Simulation summary

Task: estimate the PBEsol result for Ru5Rh [C2/m].
Answer: calculated band gap 0.00 eV

Q: What does r2SCAN+D3(BJ) give for Y₂GeCl₂ [#166]?
A: The lattice constant a is 4.057 Å, the lattice constant c is 27.60 Å, the density is 4.069 g/cm³ and the mean distance to the nearest neighbour is 2.818 Å.

Task: estimate the r2SCAN+rVV10 with HSE06 band edges result for ThO₂ (110) [Fm3̄m] deposited on CuGaSe₂ (101) [I4̄2d], lattice match 2.
Answer: valence offset (film less substrate) -2.00 eV and conduction offset (film less substrate) 2.67 eV

Task: estimate the r2SCAN result for Ca2Rh2Zn3 [C2/m].
Answer: bulk modulus 65 GPa

Task: estimate the r2SCAN+rVV10 result for R-3m Ba3As2O8(01-15) on R-3m Sr3V2O8(01-15), fit 2.
Answer: work of separation 1.66 J/m², shortest distance across 2.47 Å and interface dipole -0.270 eV

Task: estimate the r2SCAN result for a (110) slab of ErRh₃Si₂ [#74] (outermost layer Si, subsurface Rh).
Answer: work function 4.84 eV

Q: What does r2SCAN give for Pd₄Al [#198]?
A: The formation energy is -0.52 eV per atom.

Task: estimate the HSE06 with spin-orbit coupling where it matters, at 300 K result for Sr₂Cd₂SbAsF₂ [#99].
Answer: density-of-states mass of the holes in HSE06 1.10 mₑ

Task: estimate the r2SCAN result for Na4ScIn3S8 [R-3m].
Answer: volume 20.8 Å³ per atom

Task: estimate the r2SCAN result for SrPdZn [Pnma].
Answer: highest phonon energy 21 meV

Task: estimate the r2SCAN+rVV10 result for Pd₅AlI₂ [#139].
Answer: volume 20.3 Å³ per atom
When it is measured, the volume is 20.07 Å³/atom (diffraction).

Task: estimate the r2SCAN result for Ti₄CNS₂ [#164].
Answer: colour CIELAB (L*) 76, colour CIELAB (a*) -3, colour CIELAB (b*) 14 and colour CIELAB (C*) 14

Task: estimate the r2SCAN result for CaMgV₂O₇ [#5] (remark: doubtful).
Answer: hole mass (harmonic mean over directions) 4.408 m_e

Q: What does HISS give for a (112̄0) slab of MnSe [#194] (5.6 Å slab) (remark: not the ground state)?
A: The net magnetic moment is 2.50 μB per atom.

Q: What does AM05 give for Pb₂CuReO₆ [#225]?
A: The density of states within about 0.2 eV of the Fermi level is 0.530 states/eV per atom, the spin polarisation near the Fermi level is -31.25 % and the largest spin moment on one atom is 0.284 μB.

Q: What does r2SCAN give for ScGa₂ [#65]?
A: The electrons per atom (filled shells, Sc 3d) is 2.0, the band centre from the Fermi level (filled shells, Sc 3d) is -1.85 eV, the electrons per atom (filled shells, Ga 4s) is 1.1, the band centre from the Fermi level (filled shells, Ga 4s) is -6.22 eV, the electrons per atom (filled shells, Ga 4p) is 2.1 and the band centre from the Fermi level (filled shells, Ga 4p) is -3.16 eV.

Task: estimate the CCSD(T) embedded in RPA+ result for interstitial Cu diffusion in orthorhombic Si₂N₂O (neutral, unpaired electrons: 1) (remark: The program warned of lost_moment; The program warned of embedding_orbital_count_uncertain and lost_moment; this method missed its lab check).
Answer: migration barrier (along [0 0 1]) 0.31 eV

Q: What does r2SCAN give for Ni₃CuSi₆ [#166]?
A: The field gradient Vzz (Cu) is -6.24 ×10²¹ V/m², the field gradient's asymmetry (Cu) is 0.00, the quadrupole coupling size (Cu) is 33.2 MHz and the highest NQR line (Cu) is 16.6 MHz.

Task: estimate the v2-sregTM result for ZnAgAl₂ [#123] (remark: doubtful).
Answer: mean Fermi velocity 10.59 10⁵ m/s

Task: estimate the r2SCAN result for Zr₆FeAl₂ [#189].
Answer: Curie Weiss temperature 250 K

Q: What does r2SCAN+U+rVV10 give for CsCaTiCl6 [C2]?
A: The electron density of states mass is 7.2 m_e, the effective density of conduction states at 300 K is 4.8e+20 per cm³, the distance to the next conduction band of its spin is 0.04 eV, the distance to the conduction bottom of the other spin is 0.64 eV, the hole mass is 17 m_e and the hole density of states mass is 5.9 m_e.

Task: estimate the r2SCAN+rVV10 with HSE06 band edges result for SrWO₄ (112) [I4₁/a] deposited on La₂O₃ (0001) [P3̄m1].
Answer: valence offset (film less substrate) -1.27 eV and conduction offset (film less substrate) -0.60 eV

Task: estimate the r2SCAN+rVV10 result for a film of SrTa₄O₁₁ (101̄2) [P6₃22] on CaCl₂ (010) [Pnnm].
Answer: work of separation 1.03 J/m², shortest distance across 2.26 Å and interface dipole -1.30 eV

Task: estimate the r2SCAN+rVV10 result for Cs₄H₂S [#122].
Answer: distance to the next valence band 0.10 eV